First-principles data

| compound | symmetry | functional | result | measured |
|---|---|---|---|---|
| CsAs<sub>4</sub>F<sub>13</sub> | I-4 | DFT-HSE06 | calculated direct gap E<sub>g</sub>^dir 7.09 eV; calculated E<sub>g</sub>^SOC 6.85 eV | - |
| magnesium selenite (MgSeO<sub>3</sub>) | Pnma | DFT-HSE06 | calculated direct gap E<sub>g</sub>^dir 6.40 eV; calculated E<sub>g</sub>^SOC 6.24 eV | - |
| NaCl-type potassium hydride | - | DFT-r2SCAN | calculated direct gap E<sub>g</sub>^dir 3.89 eV | - |
| MoTe4Br | P-1 | DFT-HSE06 | calculated direct gap E<sub>g</sub>^dir 1.37 eV; calculated E<sub>g</sub>^SOC 1.29 eV; calculated lowest direct bandgap including spin-orbit interaction 1.32 eV | - |
| AlEuF<sub>5</sub> | Immm | DFT-HSE06 | calculated direct gap E<sub>g</sub>^dir 3.20 eV | - |
| thallium tetrathiophosphate (Tl<sub>3</sub>PS<sub>4</sub>) | Pnma | DFT-HSE06 | calculated direct gap E<sub>g</sub>^dir 2.63 eV; calculated E<sub>g</sub>^SOC 2.42 eV; calculated lowest direct bandgap including spin-orbit interaction 2.45 eV | band gap = 2.2 eV (from P K emission and absorption edges, error 0.3 eV, X-ray emission and absorption) |
| SnCs<sub>2</sub>I<sub>2</sub>Br<sub>4</sub> | I4/mmm | r2SCAN+rVV10 | calculated direct gap E<sub>g</sub>^dir 0.95 eV; calculated E<sub>g</sub>^SOC 0.78 eV | SnCs2I2Br4 (alloy, Fm-3m): band gap = 1.63 eV (film, from diffuse reflectance spectra) |
| YAc(CN2)3 | R3 | DFT-HSE06 | calculated direct gap E<sub>g</sub>^dir 5.13 eV; calculated E<sub>g</sub>^SOC 4.93 eV; calculated lowest direct bandgap including spin-orbit interaction 5.08 eV | - |
| SnCs<sub>2</sub>P<sub>2</sub>Se<sub>6</sub> | P2<sub>1</sub>/c | DFT-r2SCAN | calculated direct gap E<sub>g</sub>^dir 2.27 eV | band gap = 2.06 eV (monoclinic) |
| Ca<sub>2</sub>BaO<sub>3</sub> | P-3m1 | DFT-HSE06 | calculated direct gap E<sub>g</sub>^dir 4.07 eV | - |
| ordered CsAuSe<sub>0.5</sub>S<sub>0.5</sub> | Amm2 | DFT-HSE06 | calculated direct gap E<sub>g</sub>^dir 2.93 eV; calculated E<sub>g</sub>^SOC 2.54 eV; calculated lowest direct bandgap including spin-orbit interaction 2.80 eV | - |
| YCl<sub>3</sub>·6H<sub>2</sub>O | P2/c | r2SCAN+rVV10 | calculated direct gap E<sub>g</sub>^dir 6.06 eV | - |
| K<sub>2</sub>PdSe<sub>2</sub>O<sub>8</sub> | P-1 | DFT-HSE06 | calculated direct gap E<sub>g</sub>^dir 3.85 eV; calculated E<sub>g</sub>^SOC 3.79 eV | - |
| Mg<sub>3</sub>BO<sub>5</sub>H<sub>2</sub>F | Pm | DFT-HSE06 | calculated direct gap E<sub>g</sub>^dir 5.87 eV; calculated E<sub>g</sub>^SOC 5.81 eV | - |
| Ca3Sn2O7 | Cmc21 | DFT-HSE06 | calculated direct gap E<sub>g</sub>^dir 4.56 eV | - |
| KScCrCl6 | C2/c | DFT-HSE06 | calculated direct gap E<sub>g</sub>^dir 3.26 eV | - |
| PbZnO2 | Pbca | DFT-HSE06 | calculated direct gap E<sub>g</sub>^dir 3.22 eV; density 8.08 g/cc; decomposition energy ΔE<sub>d</sub> (compound minus competing phases) 114 meV per atom | - |
| C<sub>12</sub>H<sub>20</sub>N<sub>14</sub>Ni | P-1 | r2SCAN+rVV10 | calculated direct gap E<sub>g</sub>^dir 2.16 eV | - |
| SrCuAlTe3 | P21/m | r2SCAN+rVV10 | calculated direct gap E<sub>g</sub>^dir 0.53 eV; calculated E<sub>g</sub>^SOC 0.40 eV | - |
| MoO3 | Pc | DFT-HSE06 | calculated direct gap E<sub>g</sub>^dir 3.75 eV; calculated E<sub>g</sub>^SOC 3.61 eV | MoO3 (Pnma): optical gap = 3.0 eV (optical absorption); MoO3 (orthorhombic alpha-MoO3, Pnma): smallest direct gap = 3.2 eV (nanostructure, diffuse reflectance spectroscopy) |
| Fr2RbAmCl6 | Fm-3m | DFT-HSE06 | calculated direct gap E<sub>g</sub>^dir 3.20 eV | - |
| CdI2-type cobalt bromide | - | r2SCANh | calculated direct gap E<sub>g</sub>^dir 3.03 eV | CoBr2 (P-3m1): band gap = 3.0 eV (film, 1 layer, scanning tunnelling spectroscopy) |
| InFeTeO<sub>6</sub> | P-42<sub>1</sub>m | DFT-HSE06 | calculated direct gap E<sub>g</sub>^dir 3.21 eV | - |
| luzonite-type In<sub>0.25</sub>Ga<sub>0.75</sub>As | - | DFT-HSE06 | calculated direct gap E<sub>g</sub>^dir 1.00 eV; calculated E<sub>g</sub>^SOC 0.88 eV; calculated lowest direct bandgap including spin-orbit interaction 0.88 eV | In0.25Ga0.75As (alloy, F-43m): band gap = 1.18 eV (film, strained on GaAs, optical measurement) |